DFT results

crystal, space group, system, theory, remark, result, experiment
monoclinic Ba₂Mn(PO₄)₂, P2₁/c, -, r²SCAN+U, -, volume per atom 15.0 Å3/atom, volume 14.89 Å³/atom (diffraction)
tetragonal NpMo₂O₆, P4₂/mnm, -, r²SCAN+U, -, ρ × λ (worst axis) 88.7 ×10⁻¹⁶ Ω m²; charge-current spin polarization Pj 100 %, -
hexagonal Ba₃(BO₃)As, P6₃/mmc, Si dopant on a B site (Si_{B}), r²SCAN with HSE06 band edges, -, (0/−1) charge transition level above the VBM 1.17 eV; (0/−1) charge transition level below the CBM 1.13 eV, -
RbK3Au2Bi2, Pm, -, r²SCAN+rVV10, -, E_f -0.49 eV/atom, -
YRhIrGa2, I-4m2, -, r2SCAN, -, ρ × λ (worst axis) 17.4 ×10⁻¹⁶ Ω m², -
rhombohedral AgBa₂TlI₆, R3, -, PET-MAD-S 1.6 (machine-learned potential), -, C44 6.21 GPa; Poisson's ratio from the Hill-averaged bulk and shear moduli 0.397; aggregate compressional wave velocity VP 2.134 km s⁻¹; transverse sound velocity vt of the polycrystalline aggregate 0.881 km s⁻¹; θD from the mean sound velocity 82.61 K, -
orthorhombic PZT 40/60, Pmm2, -, r²SCAN shifted to the HSE06 gap, -, refractive index along the a axis at 589 nm 2.40; b-axis refractive index at 589 nm 2.42; c-axis refractive index at 589 nm 2.41, "PbZr0.4Ti0.6O3 (alloy, P4mm): refractive index 2.5 (film, at 800 nm, ellipsometry)"
orthorhombic KSi₃As₃, Cmc2₁, -, r²SCAN+rVV10, -, ρ_calc 3.23 g/cm3; E_compound − E_competing phases 23 meV per atom; cohesive energy of the solid 3.81 eV/atom, -
tetragonal K₂CeCoO₄, I4̄, -, r²SCAN+U, -, energy above hull (E_hull) 130 meV per atom; ρ_calc 4.08 g/cm3, -
Y3RuIn5, P-62m, -, r2SCAN, -, absorptive part of the interband relative permittivity at 0.5 eV 48; absorptive part of the interband relative permittivity at 0.75 eV 31; absorptive part of the interband relative permittivity at 1 eV 30; absorptive part of the interband relative permittivity at 1.25 eV 17; absorptive part of the interband relative permittivity at 1.5 eV 14; absorptive part of the interband relative permittivity at 2 eV 19, -
Au3ScO6, P-1, "Au vacancy, site 1e at 0.5 0.5 0", r²SCAN with HSE06 band edges, further charges may be stable, (+1/−1) charge transition level above the VBM 1.02 eV; (+1/−1) charge transition level below the CBM 1.52 eV; (−1/−3) charge transition level above the VBM 1.53 eV; (−1/−3) charge transition level below the CBM 1.01 eV, -
Zr₆₆.₇Fe₃₃.₃ glass, -, -, r2SCAN, a learned potential made the glass, density d 6.86 g/cm3, -
cubic Ba₂LaAsO₆, Fm3̄m, elements: As and La, PBEsol, -, energy cost of the most favourable interchange of one arsenic atom and one lanthanum atom 3.39 eV, -
orthorhombic Y₃GaO₆, Cmc2₁, at 12 GPa, PBEsol, -, lowest ω_opt(Γ) (< 0 if imaginary) 93.98 cm^-1; one-third of the trace of the high-frequency dielectric tensor 4.236; polarization-averaged long-wavelength refractive index 2.058, -
monoclinic C₁₁H₁₁ClNO₅Re, Pc, -, HSE06, -, theoretical band gap 3.81 eV, -
monoclinic CaLa₂MoO₆, P2₁/c, -, r2SCAN, -, theoretical minimum direct energy gap 0.59 eV, -
orthorhombic BaNd₂NiO₅, Immm, -, r²SCAN+U, -, "single-axis rms displacement u_rms (Ba, 298 K) 0.119 angstrom; single-axis rms displacement u_rms (Nd, 298 K) 0.063 angstrom; single-axis rms displacement u_rms (Ni, 298 K) 0.079 angstrom; single-axis rms displacement u_rms (O, 298 K) 0.095 angstrom", -
Ti3Ni4P4, Immm, -, r2SCAN, -, absorptive part of the interband relative permittivity at 0.5 eV 51; absorptive part of the interband relative permittivity at 0.75 eV 33; absorptive part of the interband relative permittivity at 1 eV 30; absorptive part of the interband relative permittivity at 1.25 eV 27; absorptive part of the interband relative permittivity at 1.5 eV 22; absorptive part of the interband relative permittivity at 2 eV 21, -
orthorhombic InAlN₂, Pmc2₁, -, HSE06, -, theoretical band gap 2.51 eV, "Al0.5In0.5N (alloy, wurtzite, P63mc): optical gap 2.56 eV (film, sputtered on sapphire, degenerate n-type 10^20-10^21 cm-3, Burstein-Moss shifted)"
Al2TiO5, Cmc21, -, r²SCAN shifted to the HSE06 gap, -, direct absorption onset at α = 1 μm⁻¹ 5.11 eV; theoretical absorption onset relative to the band gap 0.08 eV; direct absorption onset at α = 10 μm⁻¹ 5.44 eV; direct optical absorption coefficient α at λ = 589 nm 0.00 per μm; ideal solar conversion efficiency of a 0.5 micron thick PV cell without phonon-assisted absorption 0.0 %, -
beta′-NbRu, -, "(001) facet, terminated by Ru over Nb", r2SCAN, -, E_vac − EF 4.03 eV, -
orthorhombic Zr₃InN, Pmmm, -, r2SCAN, -, theoretical band gap 0.00 eV, -
cubic hafnium tungstate, P2₁3, -, r2SCAN, -, per-atom electron population of the occupied Hf(5d) states 1.6; mean energy of the filled hafnium 5d states measured from the valence band edge -3.30 eV; per-atom electron population of the occupied W(5d) states 3.1; mean energy of the filled tungsten 5d states measured from the valence band edge -3.66 eV; per-atom electron population of the occupied O(2p) states 4.8; mean energy of the filled oxygen 2p states measured from the valence band edge -2.10 eV, -
Nb3WS8, R3m, -, r²SCAN+rVV10, -, intraband plasma frequency 1.53 eV; rms electron group velocity at EF 1.88 ×10⁵ m/s; ρλ 50.4 ×10⁻¹⁶ Ω m²; lowest free-carrier plasma energy 0.60 eV; largest intraband plasma frequency 1.83 eV; figure of merit ρλ along the optimal transport axis 34.8 ×10⁻¹⁶ Ω m², -